Simulation summary

Li3AuO2 (P42/mnm) was studied in DFT (r2SCAN), where its NN Li–O separation equals 1.84 Å and its NN Au–O separation equals 2.02 Å. Ti2CuBi3 (P-4m2) was studied in DFT (r2SCAN), where its principal EFG component Vzz at the Ti site equals -0.23 ×10²¹ V/m², its EFG asymmetry (Ti) equals 0.65, its magnitude of CQ(Ti) equals 1.35 MHz, its highest pure quadrupole resonance frequency of titanium equals 0.277 MHz, its principal EFG component Vzz at the Cu site equals 0.97 ×10²¹ V/m² and its EFG asymmetry (Cu) equals 0.00. Within DFT (LDA), WC-type molybdenum mononitride is found to have a V/N of 9.8 Å3/atom. Experimentally, MoN (P63mc) has a volume of 10.01 Å³/atom (diffraction). BiOI on In2Se3-tet was studied in r2SCAN+rVV10, where its interlayer binding energy equals 11.2 meV/Å², its d_interlayer equals 3.68 Å and its interfacial dipole shift equals -0.0323 eV. Within DFT (r2SCAN), Fe3Sn2S2 (R-3m) is found to have a λ_dip (reflectance) of 430 nm and a reflectance R(λ_dip) of 39 %. Within DFT (r2SCAN), Hf3AlN (No. 63) is found to have a ΔSC of 0.044 meV, a London penetration depth λL of 59 nm, a ξ of 1600 nm, a Sommerfeld constant γ including the electron-phonon factor (1 + λ) of 7.7 mJ/(K² mol of formula units), a N(EF) for both spins of 0.47 per eV per atom and an ωp of 3.9 eV. Within r2SCAN+rVV10, a B1 MgO(100)/hexagonal CdS(10-10) stack is found to have a work per unit area to separate the interface into two free surfaces of 0.416 J/m^2, a minimum interfacial distance of 2.36 Å and an interface dipole (ID) of -1.17 eV. Within DFT (r2SCAN), PtAs (No. 194) is found to have a DOS within ~0.2 eV of EF of 0.477 states/eV per atom, an average vF of 6.639 10⁵ m/s, a G_Hill of 22.87 GPa, a VRH-averaged elastic modulus E of 65.42 GPa, a C11 of 191.4 GPa and a C12 of 131.5 GPa. Within DFT (r2SCAN), Rb5VO4F2 (No. 38) is found to have an E_hull of 38 meV/atom, a cohesive energy of the solid of 4.28 eV per atom and a crystal density of 3.73 g/cc. Fe2CoGe (No. 123) was studied in PET-OMat-S (machine-learned potential), where its C44 equals 78.66 GPa and its polycrystalline Poisson's ratio ν (Hill average) equals 0.348. Fe4B6O12S (No. 8) was studied in r2SCAN+U (remark: One compound that might be among its lowest competing phases, Fe7S8 (from the Materials Project, space group P3_121, with 45 atoms in its primitive cell), went uncalculated, so the energy above the hull may be too low), where its E_hull equals 0.0 meV/atom. Fe3Pt2 (No. 139) was studied in DFT (r2SCAN), where its Pt-site μ_spin magnitude (incl. SOC) equals 0.44 Bohr magnetons and its net spin magnetisation including spin-orbit coupling equals 10.26 μB per formula unit. Ni2Pt5Ge (No. 55) was studied in DFT (r2SCAN), where its Ni-site μ_spin magnitude (incl. SOC) equals 1.00 Bohr magnetons. Within r2SCAN + SOC, silver thioarsenate (Ag3AsS4) (No. 31) is found to have a r2SCAN+SOC band gap of 0.84 eV. SmPdSb2 (P4/nmm) was studied in DFT (r2SCAN), where its N(EF) equals 0.59 per eV per atom. AuGaCl5 (C2/c) was studied in r2SCAN+rVV10, where its imaginary part of the interband dielectric function at 3 eV equals 0.29 and its imaginary part of the interband dielectric function at 5 eV equals 1.4. Within hybrid DFT (HSE06), Ba3Bi2O6 (No. 139) is found to have a calculated energy band gap of 1.09 eV. Within DFT (r2SCAN), ScCo2Ga (Fm-3m) is found to have a real dielectric function ε1(633 nm) of 6.2 and an Im(ε) at 633 nm of 20. Within HSE12s+SOC, NbS2H (No. 160) is found to have a calculated energy band gap of 2.35 eV. Ta6Ga5 (No. 194) was studied in DFT (r2SCAN), where its avg. Bader vol. (Ta) equals 16.5 Å³ and its avg. Bader vol. (Ga) equals 17.4 Å³. Within r2SCAN+rVV10, Ba3OS2 (No. 164) is found to have a heat of formation of -2.50 eV per atom. Te on the Se site (Te_{Se}) in Pb5SnS5Se (No. 156) (1 in 4) was studied in hybrid DFT (HSE06), where its calculated largest eigenvalue gap in the neighborhood of the Fermi level equals 0.657 eV and its calculated gap between the highest occupied and lowest unoccupied levels equals 0.657 eV. Within MACE-MPA-0 (machine-learned potential), Mg4Pt2GaSn (No. 187) is found to have a G_Hill of 34.88 GPa, a VRH-averaged elastic modulus E of 91.82 GPa, a C11 of 138.3 GPa, a C12 of 92.31 GPa, a C13 of 31.43 GPa and a C33 of 165.5 GPa. Cs4RbU3O12 (No. 229) was studied in DFT (r2SCAN), where its heat of formation equals -2.77 eV per atom. Within DFT-PBEsol, WAlO4 (C2/m) (+2% biaxial strain in the (001) plane, other dimensions held) (remark: doubtful: two programs disagree under PBEsol) is found to have an elastic strain energy of 14.07 meV/atom. SiO2 (C2) (+1.5% uniaxial strain along [100]) was studied in EV93, where its mean clamped-ion dielectric constant equals 2.009 and its mean long-wavelength refractive index equals 1.417. As measured, unstrained SiO2 (amorphous) has an electronic permittivity of 2.15 (high-frequency dielectric constant). As measured, unstrained SiO2 (cristobalite) has a refractive index of 1.487 (at 589 nm). Within DFT (r2SCAN), Sc3PtAu2In3 (P-62m) is found to have a n(Sc 3d) per atom summed over filled states of 1.8, a DOS-weighted average of E − EF over occupied Sc 3d states of -2.05 eV, a n(Pt 5d) per atom summed over filled states of 9.0, a DOS-weighted average of E − EF over occupied Pt 5d states of -3.61 eV, a n(Au 5d) per atom summed over filled states of 9.5 and a DOS-weighted average of E − EF over occupied Au 5d states of -5.20 eV. C12H16N6NiO2S2 (No. 2) was studied in r2SCAN+rVV10, where its electron m* at 22° relative to the a axis equals 3.4 m0 and its me* at 14° from b equals 5.4 m0. Bi4(Te2O10)(IO3)2Cl2 (Cc) was studied in r2SCAN shifted to the HSE06 gap, where its long-wavelength limit of the optical refractive index n∞ equals 2.11, its electronic contribution to the dielectric constant equals 4.43, its index of refraction at 589 nm equals 2.17, its zero-frequency electronic birefringence Δn(0) equals 0.060, its optical birefringence at 589 nm equals 0.069 and its Abbe coefficient equals 23. Sr2AgSn2 (No. 12) was studied in DFT (r2SCAN), where its n(Ag 4d) per atom summed over filled states equals 9.8, its DOS-weighted average of E − EF over occupied Ag 4d states equals -4.78 eV, its n(Sn 5s) per atom summed over filled states equals 1.6, its DOS-weighted average of E − EF over occupied Sn 5s states equals -7.08 eV, its n(Sn 5p) per atom summed over filled states equals 3.6 and its DOS-weighted average of E − EF over occupied Sn 5p states equals -1.68 eV. F vacancy in SnNbF7 (P21/m) (site 2e at 0.38 0.25 0.42) was studied in DD-RSH-CAM (remark: By its imaginary polar vibration the perfect crystal would distort at 0 K, and these numbers are for the undistorted form), where its (+/0) level relative to the valence band maximum equals 3.59 eV, its (+/0) level's depth below the conduction band minimum equals 2.38 eV, its (0/-) level relative to the valence band maximum equals 5.66 eV and its (0/-) level's depth below the conduction band minimum equals 0.30 eV. Within r2SCAN + SOC, conduction electrons in Cs2Se3 (No. 36) (remark: The undoped crystal's own electrons and holes change the coefficient by 10 μV/K or more up to 10¹⁸ per cm³ at 900 K, and the second set's often at heavier doping and lower temperature too. Those values hang on the gap, and on giving electrons and holes the same relaxation time. r2SCAN usually makes a gap too narrow. HSE06 gives these bands a gap of 1.63 eV) is found to have a thermopower at 900 K for a doping level of 1e+18 cm⁻³ of -568 μV/K, a thermopower at 900 K for a doping level of 1e+19 cm⁻³ of -408 μV/K, a thermopower at 900 K for a doping level of 1e+20 cm⁻³ of -218 μV/K and a thermopower at 900 K for a doping level of 1e+21 cm⁻³ of -62 μV/K.